Reported measurements

compound, source, unit cell volume [Å³]
"MgNi2Sn (Fm-3m, 16 atoms per cell, diffraction)", experimental, 226.6
"CsBe4Al4B12O28 (P-43m, Z = 1, diffraction)", experimental, 392.1